Calculated properties

rock-salt YAs (Fm-3m, No. 225), -1.5% biaxial strain in the (001) plane
functional: optB86b-vdW
density of states within about 0.2 eV of the Fermi energy: 0.113 states/eV per atom
strain energy: 7.695 meV per atom
average in-plane normal stress (+ tensile, − compressive): -3.495 GPa

TlAgTiTe3 (P21/m, No. 11)
functional: r²SCAN, of the electrons alone, at long wavelengths
refractive index n: 4.401
Δn: 1.555

CuSe (P4/nmm, No. 129), nanosheet, 2 layers
functional: PBE+D3(BJ)
cleavage energy Ecl: 0.8 J m⁻²

fcc Ca, -1% biaxial strain in the (111) plane
functional: PBE+D4
cell volume per atom: 41 A^3/atom
lab value: unstrained Ca (Fm-3m): volume = 43.63 Å³/atom (299 K, diffraction)

Sc3Tc (Fm-3m, No. 225)
functional: r2SCAN
cell volume per atom: 20 A^3/atom

PbReO3 (Pm-3m, No. 221)
functional: r²SCAN linear response, Monte Carlo
linear-response Néel temperature TN: 985 K

NbMoSe4 (Cm)
functional: PBE+D3(BJ)
average layer spacing d_avg: 6.170 Å

Al2B3N4P (Imm2, No. 44), +1.12% shear strain between [001] and [100]
functional: PBE
lowest zone-center optical phonon frequency (negative if imaginary): 209.1 cm-1

LiGaAl2 (P4/mmm)
functional: r2SCAN
formation enthalpy: -0.1 eV/atom

α-Pt2Si, at 1.5 GPa
functional: PBEsol
lowest zone-center optical phonon frequency (negative if imaginary): 139.2 cm-1
basal-plane ρe-ph at 300 K: 4.608 micro-ohm cm
ρc (phonon-limited, 300 K): 3.435 micro-ohm cm
dimensionless electron–phonon coupling λel-ph: 0.262
electronic mean free path ℓ at 300 K: 36.59 nm
lab value: Pt2Si (I4/mmm): resistivity = 35.2 μΩ cm (film, 295 K, four-point probe)

cubic ZrN, +3.6% biaxial strain in the (001) plane
functional: r2SCAN
ρ(300 K): 21 micro-ohm cm
lab value: unstrained ZrN (rock-salt, Fm-3m): resistivity = 13.6 μΩ cm (bulk, approximate)

AcAuAl (Imm2, No. 44)
functional: r2SCAN
formation enthalpy: -0.8 eV/atom

B-doped Si (10^20.41 cm⁻³) grown at 1200 °C
functional: VASP (PBEsol)
log10 of the p-type carrier density in 1/cm³: 20.41
acceptor transition level relative to the VBM: 0.0263 eV
dopant supersaturation: 0.0808 eV

SrMn2O4 (P21/m)
functional: r²SCAN+U+rVV10
mass density: 5.40 g cm⁻³
formation energy with respect to competing phases: 51 meV per atom

B2 ScCd (Pm-3m)
functional: PBEsol
highest phonon frequency at q = 0 for the cell used in the calculation: 193.5 cm-1
νH: 0.295
isotropic aggregate VP: 4.499 km/s
polycrystalline transverse sound velocity: 2.425 km/s
ΘD (elastic): 291.3 K

Ce2Mn2Cu9Zn6 (R-3m)
functional: PBE
mass density: 7.87 g cm⁻³
formation energy with respect to competing phases: 49 meV per atom
cohesive energy: 3.01 eV/atom
N(EF): 1.14 per eV per atom

KNiH3 (Pm-3m, No. 221)
functional: r²SCAN+rVV10
largest site-resolved magnetic moment: 1.10 μB
μ0M: 0.00 T
energy advantage of parallel spin alignment over the best alternative arrangement: -218 meV per magnetic atom

Cs2Ag3BH4 (R3m, No. 160)
functional: r²SCAN+rVV10, from the optical spectrum
free-carrier plasma frequency ωp: 4.20 eV

KPa(BO3)2 (R-3)
functional: r²SCAN+rVV10
mass density: 4.63 g cm⁻³
cohesive energy: 6.76 eV/atom

TiMoS4 (P-6m2, No. 187), +3% biaxial strain in the (0001) plane
functional: PBE+D3(BJ)
cell volume per atom: 19 A^3/atom

rhombohedral Al4C3 (R-3m), at 10 GPa
functional: PBEsol
elastic stiffness constant C13: 76.79 GPa
elastic stiffness constant C33: 436.7 GPa
elastic stiffness constant C44: 109.9 GPa
νH: 0.248
isotropic aggregate VP: 10.82 km/s
polycrystalline transverse sound velocity: 6.260 km/s

AgSbSe2 (Fd-3m, No. 227)
functional: HSE06
calculated smallest valence-to-conduction band separation at the same k-point: 1.33 eV

Rb2MnPdCl6 (P4/mmm, No. 123), element: Pd
functional: PBEsol+U+V (U and V by linear response)
highest PBEsol+U+V on-site magnetic moment: 4.41 μB

K2TaNbO6 (R3m, No. 160)
functional: HSE06
calculated bandgap energy: 3.6 eV
lab value: KTa0.5Nb0.5O3 (alloy): band gap = 3.6 eV

Li2ZrF6 (P42/mnm, No. 136)
functional: HSE06
calculated bandgap energy: 8.8 eV

BaSnF4 (P4/nmm), sheet, 2 layers
functional: r²SCAN+D3(BJ)
CBM effective mass: 0.44 m0

NbB12 (Fm-3m, No. 225)
functional: r2SCAN
mass density: 3.74 g cm⁻³
cohesive energy: 6.24 eV/atom
N(EF): 0.13 per eV per atom

NaTiVO5 (Pmn21, No. 31)
functional: r²SCAN+rVV10
mass density: 3.49 g cm⁻³
formation energy with respect to competing phases: 61 meV per atom
cohesive energy: 5.93 eV/atom

TiMoCu2 (P4mm)
functional: r2SCAN
density of states within about 0.2 eV of the Fermi energy: 0.984 states/eV per atom
mean carrier speed at the Fermi energy: 2.194 10⁵ m/s
Drude plasma energy ħω_p averaged over directions: 3.430 eV
in-plane Drude plasma frequency: 3.576 eV
c-axis Drude plasma frequency: 3.118 eV
directionally averaged resistivity–mean free path product: 11.96 10⁻¹⁶ Ω m²

NaInTe2 (Ibam, No. 72)
functional: r²SCAN+rVV10
mass density: 5.27 g cm⁻³
cohesive energy: 2.93 eV/atom

SrFe2S3 (Pm, No. 6)
functional: r2SCAN
mass density: 3.75 g cm⁻³
formation energy with respect to competing phases: 41 meV per atom
cohesive energy: 4.48 eV/atom

K2MgH4 (I4/mmm)
functional: the Bethe-Salpeter equation (on r²SCAN's bands)
BSE binding energy of the lowest singlet exciton: 0.852 eV
exciton singlet–triplet splitting: 376.4 meV